| compound | symmetry | system | theory | remark | result | observed |
|---|---|---|---|---|---|---|
| α-B6O | - | Cl(O) center | r2SCAN with HSE06 band edges | further charges may be stable | transition level above valence band (+1/0) 2.70 eV; transition level below conduction band (+1/0) 0.11 eV | - |
| In2CN2O2 | P63/mmc, hexagonal | - | MS2 | - | electron effective mass 0.39 m_e | - |
| SrBi3CuS6 | Pmc21, orthorhombic | - | r²SCAN | - | vibrational free energy (50 K) 27 meV/atom; vibrational free energy (100 K) 22 meV/atom; vibrational free energy (200 K) -2 meV/atom; vibrational free energy (298 K) -36 meV/atom; vibrational free energy (600 K) -184 meV/atom; vibrational free energy (1000 K) -439 meV/atom | - |
| SrHgF4 | P4/nmm, tetragonal | 2 + 2 superlattice | LDA | doubtful: it includes the strain energy of another functional's geometry | formation energy -2.90 eV/atom | - |
| P-4m2 InGaAs2(112) [zincblende (110)]/I-42d CuAlTe2(110) interface, coincidence cell 2 | - | - | HSE06 | not checked against measurements | valence offset (film less substrate) -0.02 eV; conduction offset (film less substrate) -1.54 eV | - |
| CrW2Se4S2 | Pc, monoclinic | - | r2SCAN+rVV10 | - | magnetic moment 0.00 μB/atom | - |
| bcc Ba | - | - | vdW-DF3-opt2 | - | isotropic shear modulus 6.13 GPa; isotropic Young's modulus 15.2 GPa; isotropic Poisson's ratio 0.237; elastic constant C11 12.9 GPa; elastic constant C12 8.0 GPa; elastic constant C13 8.0 GPa | shear modulus = 4.8 GPa (bcc (A2), 298 K), Young's modulus = 12.4 GPa (BCC, 298 K), Poisson's ratio = 0.28 (A2, 298 K), C11 = 12.6 GPa (single crystal), C12 = 8 GPa (single crystal) |
| TlAg2AuS2 | C2/c, monoclinic | - | MS-B86bl | - | calculated band gap 1.04 eV | - |
| SrBrCl | P21/m, monoclinic | - | r2SCAN+rVV10 | - | mean Bader basin volume (Sr) 19.1 Å³; mean Bader basin volume (Br) 39.2 Å³; mean Bader basin volume (Cl) 35.4 Å³ | - |
| Ta2MoSi | P42/nbc, tetragonal | - | r²SCAN | - | formation energy -0.37 eV/atom | - |
| Cd2AuGaTe4 | I-42m, tetragonal | - | r2SCAN+rVV10 | - | energy above hull 42 meV/atom; cohesive energy 2.80 eV/atom; density 6.51 g/cm³; formation energy with spin-orbit coupling -0.345 eV/atom | - |
| CuPS3 | P42/mnm, tetragonal | P_S + S_P antisite pair, charge: 0 | r²SCAN | - | energy to exchange two nearby atoms 3.39 eV | - |
| P-3m1 MgBe2N2(10-11)/Fm-3m NiO(100) interface | - | - | r2SCAN+rVV10 with HSE06 band edges | - | valence offset (film less substrate) 0.980 eV; conduction offset (film less substrate) 1.78 eV | - |
| BiIn2SbTe6 | Pm, monoclinic | +1.5% biaxial strain in the (001) plane | r2SCAN+D3(BJ) | - | volume 33.1 Å³/atom | - |
| I4/mmm Sr2ZnN2(001)/Fd-3m Ge(100) interface, coincidence cell 4 | - | - | r2SCAN+rVV10 | - | work of separation 0.939 J/m²; shortest distance across 1.83 Å; interface dipole -2.47 eV | - |
| sinoite (Si2ON2) | - | B(O) center | r2SCAN with HSE06 band edges | further charges may be stable | transition level above valence band (+3/+1) 0.94 eV; transition level below conduction band (+3/+1) 5.67 eV; transition level above valence band (+1/0) 2.40 eV; transition level below conduction band (+1/0) 4.20 eV | - |
| Ca5Cu2Ir2O12 | P1, triclinic | - | r²SCAN | - | volume 12.8 Å³/atom | - |
| MnRh6Cu | P4/mmm | - | r²SCAN | metallic, and in good metals electrons carry most of the heat | bulk over shear modulus 2.15; longitudinal sound speed 5.74 km/s; transverse sound speed 3.08 km/s; mean sound speed 3.44 km/s; Debye temperature 430 K; minimum lattice thermal conductivity 1.2 W/(m K) | - |
| CuHg2GaSe4 | I-4, tetragonal | - | r2SCAN+rVV10 | - | absorption of a small sphere in water (400 to 700 nm) 11 μm²/μm³; absorption of a small sphere in water (700 to 1350 nm) 2.4 μm²/μm³ | - |
| C14H15AlBCl4NO2 | P-1, triclinic | - | r2SCAN+rVV10 | - | electrons per atom (filled shells, N 2p) 2.8; band centre from the valence band top (filled shells, N 2p) -7.53 eV; electrons per atom (filled shells, H 1s) 0.6; band centre from the valence band top (filled shells, H 1s) -5.74 eV; electrons per atom (filled shells, Al 3p) 0.8; band centre from the valence band top (filled shells, Al 3p) -3.53 eV | - |
| Y3SbTe2 | Immm, orthorhombic | - | r2SCAN+rVV10 | - | states at the Fermi level 0.47 per eV per atom | - |
| half-Heusler TiCoSb | F-43m | - | r²SCAN | - | shear modulus 85 GPa; Young's modulus 215 GPa | Young's modulus = 196 GPa (sound velocities) |
| rock-salt SrO | Fm-3m, cubic | - | r2SCANh | - | calculated band gap 4.61 eV | band gap = 5.7 eV |
| hexagonal-diamond Ge | P63/mmc, hexagonal | - | r²SCAN | doubtful: the gap is so narrow that the bands may be crossed or inverted | calculated band gap 0.07 eV | - |
| CrVSe3 | P21/m, monoclinic | - | r2SCAN shifted to the HSE06 gap | - | refractive index at 589 nm (at 7° from c) 3.19; refractive index at 589 nm (along b) 4.05; refractive index at 589 nm (nearly perpendicular to the bc plane) 3.89 | - |
| Ca3PtZn | P21/c, monoclinic | - | r²SCAN | - | formation energy -0.54 eV/atom | - |
| SrPtAl3 | Pnma, orthorhombic | - | r²SCAN | - | states at Fermi level with spin-orbit coupling 0.33 per eV per atom | - |
| a-Ge23Te19Se58 | - | - | r2SCAN+rVV10 | a learned potential made the glass | density 4.518 g/cm³; Young's modulus 15.850 GPa; mean coordination 2.473; mean bond length 2.446 Å; formation energy -0.113 eV/atom | - |
| Sc2MoRu5B2 | P4/mbm | - | r²SCAN | - | electrons per atom (filled shells, B 2p) 2.4; band centre from the Fermi level (filled shells, B 2p) -3.97 eV | - |
| NiPt2Au | P4/mmm, tetragonal | - | r²SCAN | - | mean Bader charge (Ni) 0.52 e; mean Bader charge (Pt) -0.27 e; mean Bader charge (Au) 0.01 e | - |
| rock-salt CaO | Fm-3m | - | revTPSS | - | longitudinal speed of sound 8.01 km/s; transverse speed of sound 4.84 km/s; Debye temperature 663 K | longitudinal speed of sound = 7.945 km/s (lime, polycrystal, 298 K, 98% dense, ultrasonic interferometry), transverse speed of sound = 4.905 km/s (300 K, isotropic average from elastic moduli), Debye temperature = 674.9 K (rock salt, single crystal, 298 K, from elastic constants, Hill average from single-crystal constants) |
| LiSm2YTe5 | Cmc21, orthorhombic | - | r²SCAN | - | volume 29.6 Å³/atom | - |